CsAcS₂ in R-3m was studied in r²SCAN, where its average volume per atom equals 35.3 Å^3/atom.
Within optB88-vdW, Ta3WC4 in Pm-3m is found to have an average volume per atom of 11.1 Å^3/atom.
CsTlCrCl6 in P312 was studied in r²SCAN+U+rVV10, where its average volume per atom equals 33.2 Å^3/atom.
Within r²SCAN, Sc₃Au₂Zn₉ in Immm is found to have an average volume per atom of 16.6 Å^3/atom.
Within r²SCAN, CaAu₆In₅ in C2/m is found to have an average volume per atom of 22.4 Å^3/atom.
Within r²SCAN+rVV10, NpBr₄F in I4/m is found to have an average volume per atom of 31.5 Å^3/atom.
Within r²SCAN, BaSrHf₂N₄ in R-3m is found to have an average volume per atom of 14.9 Å^3/atom.
When SrGa2Te4 (Cccm) is measured, the volume is 32.54 Å³/atom (diffraction). Within HSEsol, SrGa₂Te₄ in Cccm is found to have an average volume per atom of 32.1 Å^3/atom.
Within r²SCAN+U, Li4LaCu3F12 in Im-3 is found to have an average volume per atom of 10.2 Å^3/atom.
Within MACE-MPA-0 (machine-learned potential), ErTiSi in P4/nmm (+2.4% biaxial strain in the (110) plane) is found to have an average volume per atom of 20.6 Å^3/atom.
Within r²SCAN, Fe2PtGa in F-43m is found to have an average volume per atom of 13.3 Å^3/atom.
Within PET-OMat-S (machine-learned potential), Na₂LiVH₆ in Fm-3m is found to have an average volume per atom of 10.4 Å^3/atom.
Within mBEEF, MoPt in Pmma (-1.5% biaxial strain in the (001) plane) is found to have an average volume per atom of 14.4 Å^3/atom.
Within rVV10, PdPtSi₂ in Pmc2₁ is found to have an average volume per atom of 15.7 Å^3/atom.
Cs₂TlCu₂Cl₆ in C2/m was studied in r²SCAN+U+rVV10, where its average volume per atom equals 29.5 Å^3/atom.
hexagonal Sb₂Te ([11-20] axis strained uniaxially by -1.5%) was studied in r²SCAN+D3(BJ), where its average volume per atom equals 31.6 Å^3/atom.
Na₂FeSn(PO₄)₃ in C2 was studied in r²SCAN+U, where its average volume per atom equals 12.6 Å^3/atom.
Hf₇SiO₁₆ in P-1 was studied in r²SCAN, where its average volume per atom equals 11.2 Å^3/atom.
Within PBEsol, Na₂ZnF₄ in I4/mmm is found to have an average volume per atom of 13.3 Å^3/atom.
Within PET-OMAD-S (machine-learned potential), Y₃IrPd₂Al₃ in P-62m is found to have an average volume per atom of 19.2 Å^3/atom.
Within OFR2, MgRhPdZn in F-43m is found to have an average volume per atom of 14.0 Å^3/atom.
ThMgRh2 in Fm-3m was studied in r²SCAN+rVV10, where its average volume per atom equals 19.0 Å^3/atom.
Measurements on SrSnO3 (Pnma) find a volume of 13.07 Å³/atom (diffraction). SrSnO3 in C2/m was studied in vdW-DF, where its average volume per atom equals 16.3 Å^3/atom.
Experiment gives C8H32B6CrO2 (P21/c) at ambient pressure a volume of 8.84 Å³/atom (193 K, diffraction). C8H32B6CrO2 in P21/c (at 4.5 GPa) was studied in rVV10 (remark: not the ground state; doubtful: the run may have ended in a false, metastable or unconverged electronic or spin state), where its average volume per atom equals 6.7 Å^3/atom.